First-principles data

hexagonal YGaO3 in P6_3cm was studied in r2SCAN, where its lattice thermal conductivity in its best direction at 300 K by the Boltzmann equation in r2SCAN equals 14.67 W/(m K).
Li2NiPdH6 in Fm-3m was studied in r2SCAN, where its unscreened plasma energy of free electrons equals 5.71 eV, its lowest plasmon equals 4.29 eV, its width of clear window above plasmon equals 0.33 eV, its plasmonic quality −ε1/ε2 at 633 nm equals 0.05, its sunlight absorbed by an opaque piece equals 29 % and its daylight through a 10 nm film equals 27 %.
Ca2CrO3(PO4) in Cm was studied in r2SCAN+U and HSE06 (remark: signs depend on the cell's orientation), where its piezoelectric strain coefficient (d31) equals 1.4 pC/N, its piezoelectric strain coefficient (d32) equals -2.5 pC/N, its piezoelectric strain coefficient (d33) equals 0.7 pC/N and its piezoelectric strain coefficient (d35) equals 0.2 pC/N.
Within HISS, InGaAlBAs4 in I-4 is found to have a volume of 21.1 Å³ per atom.
Within r2SCAN + SOC, holes in RbLiS in P4/nmm is found to have a highest power factor over relaxation time (300 K) of 15 ×10¹⁰ W/(m K² s), a highest power factor over relaxation time (600 K) of 36 ×10¹⁰ W/(m K² s) and a highest power factor over relaxation time (900 K) of 50 ×10¹⁰ W/(m K² s).
Within r2SCAN + SOC, electrons in Ag2Ga2Te3S in C2 is found to have a highest power factor over relaxation time (300 K) of 1.3 ×10¹⁰ W/(m K² s), a highest power factor over relaxation time (600 K) of 5.7 ×10¹⁰ W/(m K² s) and a highest power factor over relaxation time (900 K) of 15 ×10¹⁰ W/(m K² s).
MgRh2Sn in Fm-3m was studied in r2SCAN, where its energy of formation equals -0.67 eV per atom.
Within r2SCAN, Ti2Fe2CoRhAl2 in P-4m2 is found to have a mean Bader charge (Ti) of 1.41 e, a mean Bader charge (Fe) of -1.20 e, a mean Bader charge (Co) of -1.73 e, a mean Bader charge (Rh) of -2.31 e and a mean Bader charge (Al) of 1.81 e.
YTiSi2O7 in C2 (at T = 300 K) was studied in r2SCAN+U, where its frequency below which heat is carried (50%) equals 76 cm-1 and its frequency below which heat is carried (90%) equals 233 cm-1.
hexagonal CdTe was studied in r2SCAN+rVV10, where its volume equals 34.7 Å³ per atom. In experiments on CdTe (F-43m), the volume is 34.01 Å³/atom (diffraction).
ScPt7 in Fm-3m was studied in r2SCAN (remark: metallic, and in good metals electrons carry most of the heat), where its electronic thermal conductivity by Wiedemann Franz at 300 K equals 54 W/(m K), its bulk over shear modulus equals 3.43, its longitudinal sound speed equals 4.22 km/s, its transverse sound speed equals 1.93 km/s, its mean sound speed equals 2.18 km/s, its Debye temperature equals 260 K and its minimum lattice thermal conductivity equals 0.72 W/(m K).
NaCaSeCl in R3m was studied in PET-OMat-S (machine-learned potential), where its volume equals 26.2 Å³ per atom.
Within HSE12, TaNbAu in P4/nmm (constrained to the TaNbPd lattice) is found to have a density of states within about 0.2 eV of the Fermi level of 0.477 states/eV per atom.
Within HSE06, hcp Fe in P63/mmc (+0.75% shear strain between [0001] and [1-100]) is found to have a calculated band gap of 0.00 eV. Experiment gives unstrained Fe (Im-3m) a band gap of 0 eV (a metal, no gap).
Within r2SCAN+rVV10 shifted to the HSE06 gap, KPmIn2I6 in R3 is found to have a refractive index at 589 nm (across c) of 2.31 and a refractive index at 589 nm (along c) of 2.22.
a MgS/MgSe0.1875S0.8125 heterostructure, (001) orientation, at the in-plane lattice constant of GaAs was studied in HSE06 + SOC, where its electron barrier from the first layer into the second equals -0.076 eV, its hole barrier from the first layer into the second equals -0.352 eV, its calculated first layer's gap equals 4.534 eV and its calculated second layer's gap equals 4.106 eV.
Within r2SCAN+rVV10, CuAlCr4Te8 in F-43m (at T = 300 K) is found to have a lattice thermal conductivity of 9.1 W/(m K), an isotopically pure lattice thermal conductivity of 9.4 W/(m K), a lattice thermal conductivity in 100 nm grains of 3.9 W/(m K), a lattice thermal diffusivity of 6.0 mm²/s, an isochoric heat capacity of 1.52 MJ/(m³ K) and a heat capacity weighted anharmonic linewidth percent of frequency of 0.82.
Within r2SCAN, CaAg2RhF8 in P2/m is found to have a field gradient Vzz (Ag) of -4.48 ×10²¹ V/m², a field gradient's asymmetry (Ag) of 0.80, a field gradient Vzz (Ca) of 4.60 ×10²¹ V/m², a field gradient's asymmetry (Ca) of 0.34, a quadrupole coupling size (Ca) of 4.54 MHz and a highest NQR line (Ca) of 0.962 MHz.
Within the Boltzmann equation for a metal (r2SCAN, scaled by Ziman's formula, with PBEsol's spin-orbit correction), Zr2ReCN in P4/nmm (spin-orbit: if heavy) is found to have a phonon-limited resistivity at 77 K by Ziman's formula in r2SCAN, with any correction for spin-orbit coupling of 1.84 μΩ cm.
KSbIF3 in P-1 was studied in HSE06, where its calculated band gap equals 4.14 eV.
Within r2SCAN, amorphous Lu0.8Si0.2O0.97N0.42 on GaN (remark: a learned potential made the glass) is found to have an insulator density of 8.391 g/cm³ and an insulator's optical permittivity of 4.090.
Within r2SCAN, Ni6SbTe2 in I4mm is found to have an electrons per atom (filled shells, Te 5s) of 1.8, a band centre from the Fermi level (filled shells, Te 5s) of -12.62 eV, an electrons per atom (filled shells, Te 5p) of 4.3 and a band centre from the Fermi level (filled shells, Te 5p) of -4.65 eV.
Co3NiSi8 in Pm-3m was studied in PBEsol, where its electron-phonon coupling constant λ equals 0.282 and its electrons' mean free path at 300 K equals 15.37 nm.
Cs2KNiBr6 in P-3m1 was studied in r2SCAN+U+rVV10, where its nearest neighbours (Ni–Br) equals 2.54 Å, its nearest neighbours (K–Br) equals 3.17 Å and its nearest neighbours (Cs–Br) equals 3.64 Å.